DFT results

Compound & Symmetry & System & Method & Result & experiment \\
\hline
Fe$_{2}$Ni$_{9}$Pd & P4/mmm & - & r2SCAN & Bader volume averaged over Fe sites 10.1 Å^3; Bader volume averaged over Ni sites 11.0 Å^3; Bader volume averaged over Pd sites 14.5 Å^3 & - \\
Hf$_{6}$InBi & Pm$\bar{3}$ & - & r2SCAN & site-projected magnetic moment of Hf 0.07 μB & - \\
YbNi$_{4}$As$_{2}$ & P4$_{2}$/mnm & - & r2SCAN & occupied As 4s band center relative to the Fermi level -12.38 eV; electron occupation of the 4p subshell per arsenic atom 3.8; occupied As 4p band center relative to the Fermi level -4.69 eV & - \\
RbLaSiTe$_{4}$ & P2$_{1}$/m & - & r2SCAN+rVV10 & V$_{zz}$ at the Rb nucleus 2.11 ×10²¹ V/m²; rubidium electric field gradient (EFG) asymmetry parameter 0.42; magnitude of e²qQ/h at the Rb site 6.81 MHz; highest Rb NQR frequency 3.50 MHz; V$_{zz}$ at the La nucleus -8.34 ×10²¹ V/m²; lanthanum electric field gradient (EFG) asymmetry parameter 0.75 & - \\
CaLaMnTiO$_{6}$ & Pc & - & r2SCAN+U shifted to the HSE06 gap & refractive index n for 589 nm light polarised at 53° to the c axis 2.30; refractive index at 589 nm for light polarized at 37° to b 2.39; index of refraction at 40° to the a-axis for a wavelength of 589 nm 2.41 & - \\
SrGe2 & R-3m & - & r2SCAN & average volume per atom 26.6 Å3/atom & SrGe2 (P-3m1): volume 25.11 Å³/atom (diffraction) \\
Mo$_{4}$Ru & R$\bar{3}$m & (10$\bar{1}$7) face & r2SCAN & surface formation energy 2.97 J/m² & - \\
ZnMnIn$_{4}$S$_{8}$ & Cm & - & r2SCAN+rVV10 shifted to the HSE06 gap & long-wavelength limit of the optical refractive index n$_{∞}$ 2.42; high-frequency dielectric constant 5.85; index of refraction at 589 nm 2.58; Δn(λ → ∞) 0.097; birefringence at 589 nm 0.150; threshold energy for direct absorption of 1 per micrometer 2.55 eV & - \\